Computed values

CaCo<sub>2</sub>O<sub>8</sub>P<sub>2</sub> (C2/c) / r2SCAN+U / gap slope with pressure: -17.0 meV/GPa / computed gap slope with log volume: 1.50 eV / computed least direct gap slope with log volume: 1.24 eV / log moment slope with log volume: 0.03 / hydrostatic bulk modulus: 88.1 GPa
F<sub>4</sub>Fe<sub>3</sub>O<sub>2</sub> (C2) / r2SCAN+U / gap slope with pressure: -3.2 meV/GPa / computed gap slope with log volume: 0.46 eV / computed least direct gap slope with log volume: 0.46 eV / log moment slope with log volume: 0.12 / hydrostatic bulk modulus: 142 GPa
Ba2HfSeS3 (Immm) / r2SCAN+rVV10 / gap slope with pressure: -22.2 meV/GPa / computed gap slope with log volume: 1.35 eV / computed least direct gap slope with log volume: 2.45 eV / hydrostatic bulk modulus: 60.7 GPa
La<sub>4</sub>N<sub>4</sub>OSr (I4/m) / r2SCAN meta-GGA / gap slope with pressure: -37.7 meV/GPa / computed gap slope with log volume: 4.42 eV / computed least direct gap slope with log volume: 3.55 eV / hydrostatic bulk modulus: 117 GPa
Mg2NbN3 (C2/c) / r2SCAN meta-GGA / gap slope with pressure: -3.4 meV/GPa / computed gap slope with log volume: 0.53 eV / computed least direct gap slope with log volume: -0.17 eV / hydrostatic bulk modulus: 155 GPa
Ca4Mg[B4O6(OH)6](CO3)2 (C2/m) / r2SCAN+rVV10 / gap slope with pressure: 164 meV/GPa / computed gap slope with log volume: -10.7 eV / computed least direct gap slope with log volume: -9.76 eV / hydrostatic bulk modulus: 64.9 GPa
C<sub>8</sub>H<sub>18</sub>Cu<sub>3</sub>N<sub>12</sub>O<sub>6</sub>S<sub>2</sub> (P-1) / r2SCAN+rVV10 / gap slope with pressure: -103 meV/GPa / computed gap slope with log volume: 1.36 eV / computed least direct gap slope with log volume: 1.72 eV / log moment slope with log volume: 0.02 / hydrostatic bulk modulus: 13.2 GPa
(NH4)2NaGaF6 (Fm-3m) / r2SCAN meta-GGA / gap slope with pressure: 111 meV/GPa / computed gap slope with log volume: -4.95 eV / computed least direct gap slope with log volume: -4.95 eV / hydrostatic bulk modulus: 44.6 GPa
MgNiF5 (C2/c) / r2SCAN+U / gap slope with pressure: 0.9 meV/GPa / computed gap slope with log volume: -0.07 eV / computed least direct gap slope with log volume: -0.58 eV / log moment slope with log volume: 0.48 / hydrostatic bulk modulus: 83.2 GPa
AlSb2Se2Cl4 (P-1) / r2SCAN+rVV10 / gap slope with pressure: -64.3 meV/GPa / computed gap slope with log volume: 0.87 eV / computed least direct gap slope with log volume: 0.53 eV / hydrostatic bulk modulus: 13.6 GPa
O<sub>6</sub>ScV<sub>2</sub>Zr (P1) / r2SCAN+U / gap slope with pressure: -7.9 meV/GPa / computed gap slope with log volume: 1.47 eV / computed least direct gap slope with log volume: 1.41 eV / log moment slope with log volume: 0.24 / hydrostatic bulk modulus: 185 GPa
CoI<sub>12</sub>Y<sub>7</sub> (R-3) / r2SCAN+rVV10 / gap slope with pressure: -111 meV/GPa / computed gap slope with log volume: 2.40 eV / computed least direct gap slope with log volume: 2.29 eV / hydrostatic bulk modulus: 21.6 GPa
Tb2O3 (P-3m1) / r2SCAN meta-GGA (remark: 4f levels left out) / gap slope with pressure: 12.1 meV/GPa / computed gap slope with log volume: -1.81 eV / hydrostatic bulk modulus: 149 GPa; vs observed: Tb2O3 (C-type cubic bixbyite, Ia-3): bulk modulus = 148 GPa (powder, 300 K, high-pressure XRD)
Cr3(PO4)2 (P21/c) / r2SCAN+U / gap slope with pressure: 1.1 meV/GPa / computed gap slope with log volume: -0.11 eV / computed least direct gap slope with log volume: -0.39 eV / log moment slope with log volume: 0.10 / hydrostatic bulk modulus: 103 GPa
CaCrO<sub>10</sub>Si<sub>4</sub> (P4/ncc) / r2SCAN+U / gap slope with pressure: -14.5 meV/GPa / computed gap slope with log volume: 1.48 eV / computed least direct gap slope with log volume: 1.49 eV / log moment slope with log volume: 0.05 / hydrostatic bulk modulus: 102 GPa
C<sub>2</sub>H<sub>6</sub>BaN<sub>4</sub>O<sub>5</sub> (P2<sub>1</sub>/c) / r2SCAN+rVV10 / gap slope with pressure: -14.7 meV/GPa / computed gap slope with log volume: 0.44 eV / computed least direct gap slope with log volume: 0.38 eV / hydrostatic bulk modulus: 30.2 GPa